Experimental results

Experiments find that LaYO3 (orthorhombic perovskite, Pnma, 20 atoms per cell, Pbnm setting) has a volume of the unit cell of 305 Å³. Experiments find that MgTePb2O6 (Fm-3m, 40 atoms per cell, diffraction) has a volume of the unit cell of 512 Å³. Experiments find that Ag15P4S16Cl3 (I-43d, 152 atoms per cell, diffraction) has a volume of the unit cell of 3270 Å³. Experiment gives KB(CN)4 (tetragonal, I41/a, Z = 4) a volume of the unit cell of 692 Å³. Experiments find that Cs3MnBr5 (Cs3CoCl5 type, I4/mcm, 36 atoms per cell, powder, X-ray diffraction) has a volume of the unit cell of 1430 Å³. Experiment gives Cs3YF6 (I4/mmm, 20 atoms per cell, diffraction) a volume of the unit cell of 464 Å³. Experiment gives PrFe4P12 (Im-3, 34 atoms per cell, single crystal, 300 K, synchrotron X-ray azimuthal scan) a volume of the unit cell of 477 Å³. Experiments find that Ag3Sn (Pmmn, 8 atoms per cell, diffraction) has a volume of the unit cell of 148 Å³. Experiments find that H2C2NO (Pnma, Z = 16, 293 K, diffraction) has a volume of the unit cell of 932 Å³. Experiments find that Pb5Cl(AsO4)3 (H5_7 type, P63/m, Z = 2) has a volume of the unit cell of 672 Å³. Experiment gives Y3Co2 (Pnnm, Z = 4, diffraction) a volume of the unit cell of 457 Å³. Experiments find that H5C4O2F (P21/c, 48 atoms per cell, 150 K, diffraction) has a volume of the unit cell of 480 Å³. Experiment gives BaNaP (P-62m, 9 atoms per cell, diffraction) a volume of the unit cell of 255 Å³. Experiments find that IrSb3 (skutterudite, Im-3, 32 atoms per cell, polycrystal, Rietveld X-ray diffraction) has a volume of the unit cell of 791 Å³. Experiment gives Pt3O4 (Pm-3n, Z = 2) a volume of the unit cell of 174 Å³. Experiments find that CeN (NaCl type, Fm-3m, 8 atoms per cell, structure type probable) has a volume of the unit cell of 126 Å³. Experiments find that CrGe (P213, 8 atoms per cell) has a volume of the unit cell of 110 Å³. Experiment gives Zn8Cu5 (I-43m, Z = 4, diffraction) a volume of the unit cell of 693 Å³. Experiments find that BiIO (P4/nmm, 6 atoms per cell, diffraction) has a volume of the unit cell of 145 Å³. Experiments find that CeCoGe (P4/nmm, 6 atoms per cell, diffraction) has a volume of the unit cell of 119 Å³. Experiment gives C4H2Br3 (C2/c, Z = 8, 103 K, diffraction) a volume of the unit cell of 1250 Å³. Experiments find that MnRhBi3 (orthorhombic layered, Cmmm, Z = 4, 100 K, neutron powder diffraction) has a volume of the unit cell of 497 Å³. Experiment gives MgSiN2 (Pna21, 16 atoms per cell, 10 K, time-of-flight neutron powder diffraction) a volume of the unit cell of 170 Å³. Experiments find that YbPd3 (Pm-3m, Z = 1, diffraction) has a volume of the unit cell of 68 Å³. Experiment gives CoAs3 (D0_2, Im-3, Z = 8) a volume of the unit cell of 553 Å³. Experiment gives YFe4P12 (Im-3, Z = 2, powder XRD) a volume of the unit cell of 472 Å³. Experiment gives Cs2Mo6Cl14 (P-31c, 44 atoms per cell) a volume of the unit cell of 1180 Å³. Experiments find that C2H3O (P-1, 48 atoms per cell, 296 K, diffraction) has a volume of the unit cell of 418 Å³. Experiment gives TiO (rock salt, Fm-3m, 8 atoms per cell) a volume of the unit cell of 73 Å³. Experiment gives TiFe2Sn (Fm-3m, 16 atoms per cell, diffraction) a volume of the unit cell of 223 Å³. Experiments find that CsPO2F2 (Pnma, 24 atoms per cell, diffraction) has a volume of the unit cell of 462 Å³. Experiments find that Cs2TiCl6 (K2PtCl6 type (J1_1), Fm-3m, 36 atoms per cell) has a volume of the unit cell of 1070 Å³.